Calculated properties

[r2SCAN with spin–orbit coupling] triclinic Sc4Zr3O12 (scandium zirconate) [P1, No. 1], mobile electrons: absolute Seebeck coefficient S(T = 900 K) at doping level N = 1e+18 cm⁻³ = -793 μV K⁻¹, absolute Seebeck coefficient S(T = 900 K) at doping level N = 1e+19 cm⁻³ = -595 μV K⁻¹, absolute Seebeck coefficient S(T = 900 K) at doping level N = 1e+20 cm⁻³ = -397 μV K⁻¹, absolute Seebeck coefficient S(T = 900 K) at doping level N = 1e+21 cm⁻³ = -204 μV K⁻¹
[r2SCAN+rVV10] monoclinic Rb3SnCl6 [P2_1/c, No. 14]: 4p-projected electron count per Rb site in the occupied bands = 6.0, band center ε_4p − E_VBM of occupied Rb states = -10.66 eV, 5s-projected electron count per Sn site in the occupied bands = 1.5, band center ε_5s − E_VBM of occupied Sn states = -6.12 eV, 5p-projected electron count per Sn site in the occupied bands = 1.6, 3p-projected electron count per Cl site in the occupied bands = 5.6
[hybrid DFT (HSE06)] tetragonal Ba2TbNbO6 [I4/m, No. 87], (001) surface, top layer O, then 2 Ba, from the bulk band edges (remark: 4f levels left out): surface electron affinity (EA) = 0.23 eV
[DFT (r2SCAN)] triclinic Mn2MoSe4 [P1, No. 1]: nearest-neighbour Mn–Se distance = 2.43 Å, nearest-neighbour Mo–Se distance = 2.52 Å
[DFT (r2SCAN)] orthorhombic Li3CuF6 [Pna2_1, No. 33]: nearest-neighbour Li–F distance = 1.86 Å, nearest-neighbour Cu–F distance = 1.87 Å
[an optimally tuned hybrid with spin-orbit coupling] Cu2Al2Te3S [C2]: calculated bandgap energy = 2.31 eV
[r2SCAN+rVV10] orthorhombic ThAsTe2 [Cmcm, No. 63]: K0 = 54 GPa
[band alignment in G0W0 (on r2SCAN's bands)] tetragonal Cd5OS4 [I-4m2, No. 119], (100) surface: E_vac − E_VBM at the G0W0 level = 7.12 eV, E_vac − E_CBM (G0W0, most stable face) = 5.18 eV
[DFT (r2SCAN)] orthorhombic Rb2P2SO5 [Imm2, No. 44]: lowest zone-centre optic mode frequency (negative when imaginary) = -62.15 1/cm, average electronic part of the relative permittivity = 2.322, static refractive index n(0) averaged over directions = 1.524
[DFT (r2SCAN)] tetragonal BaCuAgAs2 [I-4m2, No. 119]: reflectance at 450 nm = 41 %, reflectance at 550 nm = 45 %, reflectance at 633 nm = 48 %, reflectance at 650 nm = 49 %
[hybrid DFT (HSE06)] RbTlCo2Br8 [P-1]: calculated bandgap energy = 1.75 eV
[r2SCAN+rVV10 with HSE06 band edges] rhombohedral BiScTe3 [R3m, No. 160], bismuth self-interstitial (remark: further charges may be stable): triple donor level (+3/+2) above Ev = 0.29 eV, triple donor level (+3/+2) below Ec = 1.00 eV
[r2SCAN+rVV10 and r2SCAN] tetragonal Ba3InS4Cl [I4/mcm, No. 140]: mean energy of the longitudinal polar phonons = 24 meV
[r2SCAN+rVV10 with HSE06 band edges] Fd-3m Ge(100) on I4/mmm Ba2ZnN2(001): VBM of Ge relative to Ba2ZnN2 = 1.16 eV, CBM of Ge relative to Ba2ZnN2 = 0.65 eV
[DFT (r2SCAN)] Mn5Al2B2 [Cmce]: avg. Bader vol. (Mn) = 12.1 Å^3, avg. Bader vol. (Al) = 12.4 Å^3, avg. Bader vol. (B) = 8.6 Å^3
[r2SCAN+rVV10] triclinic BaAg2GeTeSe3 [P1, No. 1]: electron effective mass along a direction 18° from [110] = 0.37 m0, electron effective mass along a direction 26° from [101] = 0.48 m0, electron effective mass along a direction 10° from [1−1−1] = 0.61 m0
[r2SCAN+rVV10] C13H13Cl2CuN3OS [P-1]: energy above the hull (EAH) = 222 meV/atom, cohesion energy = 4.82 eV per atom, ρ = 1.85 g/cm³
[r2SCAN+rVV10] Sr2AgAuBi2 [P-6m2]: free-carrier plasma frequency = 0.93 eV, rms band velocity at the Fermi level = 4.91 ×10⁵ m/s, bulk resistivity × electron mean free path = 314 ×10⁻¹⁶ Ω m², ħω_p,min = 0.44 eV, Drude plasma energy (maximum over directions) = 1.09 eV, ρλ product along the best axis = 238 ×10⁻¹⁶ Ω m²
[hybrid DFT (HSE06)] cubic antiperovskite Mg3PN: calculated minimum direct band gap = 2.50 eV, calculated SOC-corrected band gap = 2.48 eV
[PET-OMAD-S (machine-learned potential)] tetragonal SrMg2InSn [I4mm, No. 107]: ΔHf = -0.41 eV per atom
[r2SCAN+rVV10] monoclinic NaYI4 [P2/m, No. 10]: principal EFG component Vzz at the Na site = 0.34 ×10²¹ V/m², asymmetry parameter η of the Na EFG tensor = 0.29, magnitude of CQ(Na) = 0.847 MHz, frequency of the uppermost Na NQR line = 0.429 MHz, principal EFG component Vzz at the Y site = -4.76 ×10²¹ V/m², asymmetry parameter η of the Y EFG tensor = 0.17
[rev-vdW-DF2] monoclinic niobium ditelluride: calculated bandgap energy = 0.00 eV [expt.: band gap = 0 eV (a metal, no gap)]
[hybrid DFT (HSE06)] monoclinic ZrO2 [P21/c], Ga on Zr's site next to N on O's site: net spin moment at charge +4 = 0 Bohr magnetons, net spin moment at charge +3 = 1 Bohr magnetons, net spin moment at charge +2 = 0 Bohr magnetons, net spin moment at charge -2 = 0 Bohr magnetons
[r2SCAN+rVV10 with HSE06 band edges] I41/amd TiO2(112) on Cmce Bi2TeO6(010): VBM of TiO2 relative to Bi2TeO6 = -0.290 eV, CBM of TiO2 relative to Bi2TeO6 = 0.336 eV